O6 Pb1 Ru1 Te1 [No. 149] by HSE06 (remark: without LO-TO splitting) => highest-frequency Γ mode without LO–TO splitting 678 1/cm
Co2 Mn1 [No. 164] by r²SCAN (remark: without LO-TO splitting) => highest-frequency Γ mode without LO–TO splitting 271 1/cm
MoSi2-type Cr2Al, +0.8% biaxial strain in the (110) plane by r²SCAN (remark: without LO-TO splitting) => highest-frequency Γ mode without LO–TO splitting 401 1/cm
Cl1 Cs2 F5 Na1 Sb1 [No. 107] by PET-OMat-S+D3(BJ) (machine-learned potential) (remark: without LO-TO splitting) => highest-frequency Γ mode without LO–TO splitting 400 1/cm
Ba1 Co1 O6 Si1 [No. 149], on the lattice of BaIrSiO6 by HSE12s (remark: doubtful: the run may have ended in a false, metastable or unconverged electronic or spin state; without LO-TO splitting) => highest-frequency Γ mode without LO–TO splitting 1211 1/cm
ordered MgHf0.5Ti0.5O3 [No. 146], +1.5% uniaxial strain along [0001], other dimensions held by PBEsol (remark: without LO-TO splitting) => highest-frequency Γ mode without LO–TO splitting 751 1/cm
ordered Cs0.25K0.25Rb0.5LiTe [No. 107] by PBEsol (remark: without LO-TO splitting) => highest-frequency Γ mode without LO–TO splitting 320 1/cm
B2 Mn4 O25 S6 [No. 147] by r²SCAN+U (remark: without LO-TO splitting) => highest-frequency Γ mode without LO–TO splitting 1421 1/cm
Mo3 Re1 V4 [No. 69] by HSE06 (remark: without LO-TO splitting) => highest-frequency Γ mode without LO–TO splitting 321 1/cm
ordered Zn0.375Cd0.625Se0.5Te0.5 [No. 8] by PET-OMat-S (machine-learned potential) (remark: without LO-TO splitting) => highest-frequency Γ mode without LO–TO splitting 190 1/cm
Al1 Pd2 Y1 [No. 123] by PBEsol (remark: without LO-TO splitting) => highest-frequency Γ mode without LO–TO splitting 265 1/cm
C2 N4 Ru3 Ti3 [No. 156] by MACE-MPA-0 (machine-learned potential) (remark: without LO-TO splitting) => highest-frequency Γ mode without LO–TO splitting 537 1/cm
ordered In0.25Ga0.75Sb0.25As0.75 [No. 38] by r²SCAN (remark: without LO-TO splitting) => highest-frequency Γ mode without LO–TO splitting 251 1/cm
fergusonite lanthanum niobate [No. 15], +2.4% biaxial strain in the (001) plane, other dimensions held by PBEsol (remark: without LO-TO splitting) => highest-frequency Γ mode without LO–TO splitting 776 1/cm [experiment: LaNbO4 (C2/c): highest zone-centre phonon = 803 cm⁻¹ (at room temperature, by Raman spectroscopy, on a polycrystal)]
K2AgAuS2 [C2/m] by PBEsol (remark: without LO-TO splitting) => highest-frequency Γ mode without LO–TO splitting 336 1/cm
Bi1 Lu2 O2 [No. 139] by PBEsol (remark: without LO-TO splitting) => highest-frequency Γ mode without LO–TO splitting 564 1/cm
Cu2 La1 O4 [No. 15] by r²SCAN (remark: without LO-TO splitting) => highest-frequency Γ mode without LO–TO splitting 620 1/cm
Ge2 La1 Pt2 [No. 139] by PET-OMAD-S (machine-learned potential) (remark: without LO-TO splitting) => highest-frequency Γ mode without LO–TO splitting 241 1/cm
inverse trirutile Cr2TeO6 by r²SCAN+U (remark: without LO-TO splitting) => highest-frequency Γ mode without LO–TO splitting 786 1/cm
CaNi4O8 [R-3m] by r²SCAN (remark: without LO-TO splitting) => highest-frequency Γ mode without LO–TO splitting 643 1/cm
In2 Pt1 Sc3 [No. 123] by HSE06 (remark: without LO-TO splitting) => highest-frequency Γ mode without LO–TO splitting 253 1/cm
Al3 Cu1 Ti2 [No. 166], +2.25% biaxial strain in the (11-20) plane by PBEsol (remark: without LO-TO splitting) => highest-frequency Γ mode without LO–TO splitting 528 1/cm
rocksaline MgMoN2 by r²SCAN (remark: without LO-TO splitting) => highest-frequency Γ mode without LO–TO splitting 794 1/cm
GaB4As5 [Cm] by PET-MAD-S 1.6 (machine-learned potential) (remark: without LO-TO splitting) => highest-frequency Γ mode without LO–TO splitting 661 1/cm
Au3 Ge1 Sr1 [No. 129] by r²SCAN (remark: without LO-TO splitting) => highest-frequency Γ mode without LO–TO splitting 228 1/cm
VBe12 (vanadium beryllide) [No. 139] by r²SCAN (remark: without LO-TO splitting) => highest-frequency Γ mode without LO–TO splitting 881 1/cm
H1 Lu1 O1 [No. 166] by PBEsol (remark: without LO-TO splitting) => highest-frequency Γ mode without LO–TO splitting 1184 1/cm
LaYP2 [R-3m] by PBEsol (remark: without LO-TO splitting) => highest-frequency Γ mode without LO–TO splitting 289 1/cm
Fe1 La2 Na1 O6 [No. 148] by r²SCAN (remark: without LO-TO splitting) => highest-frequency Γ mode without LO–TO splitting 690 1/cm
ordered ZnSn0.5Si0.5As2 [No. 82] by r²SCAN (remark: without LO-TO splitting) => highest-frequency Γ mode without LO–TO splitting 376 1/cm
alpha-NaFeO2-type SrHfN2 by LDA (remark: without LO-TO splitting) => highest-frequency Γ mode without LO–TO splitting 622 1/cm
Cu2 P2 Pb1 Sr1 [No. 164], on the lattice of SrPbCu2As2 by PBEsol (remark: without LO-TO splitting) => highest-frequency Γ mode without LO–TO splitting 216 1/cm